Calculated properties

Zn2SeTe (11-20) surface (R3m, no. 160), thickness t = 4.1 Å by HSE06@PBE → surface ionization energy 6.14 eV
YbTlSSe (R3m), (11-20) surface, 8.4 Å film by GGA-PBE (remark: 4f levels left out) → surface ionization energy 5.03 eV
InGaAl2N4 (100) surface (I-4, no. 82), thickness t = 11.5 Å by GGA-PBE → surface ionization energy 4.75 eV
Bi2Te2Se (R3m, no. 160), ultrathin sheet, 1L by PBE+D3(BJ) (remark: doubtful) → surface ionization energy 5.33 eV
2H epsilon-gallium selenide, ultrathin sheet, 4-layer-thick film by PBEsol+D3(BJ) → surface ionization energy 5.20 eV; vs lab value: GaSe (P-6m2): surface ionisation energy = 5.4 eV (ultraviolet photoemission in ultrahigh vacuum)
SnSSe, ultrathin sheet, parallel bilayer, Se-on-S stacking by rev-vdW-DF2 (remark: doubtful) → ionization energy 6.56 eV
PbSe, sheet, two layers, turned 180°, Pb over a hollow by HSE06@PBE (remark: doubtful) → ionization energy 6.35 eV
ScHO2 (Cmc21), sheet, 3 layers by LAK → surface ionization energy 5.63 eV
HgNiCl4, sheet by GGA-PBE → ionization energy 6.91 eV
InBP2 (11-20) surface (P3m1, no. 156), thickness t = 7.2 Å by GGA-PBEsol → surface ionization energy 4.85 eV
Hf3S4Se2, neutral point defect S_Se (site 1 of 2) in a sheet, supercell size: 27 atoms by GGA-PBEsol (remark: doubtful) → ionization energy 5.99 eV
HfSnO4 (010) surface (Cmmm, no. 65), thickness t = 13.8 Å by HSE → surface ionization energy 8.55 eV
LiGe2N3 (110) surface (Cmc21, no. 36), thickness t = 4.8 Å by HSE06+D3(BJ) → surface ionization energy 6.13 eV
InTaS2Se2 (001) surface (P21/c, no. 14), thickness t = 12.7 Å by GGA-PBEsol → surface ionization energy 5.82 eV
SnBiSbS4 (R3m, no. 160), ultrathin sheet, 1L by LDA (remark: doubtful) → surface ionization energy 6.00 eV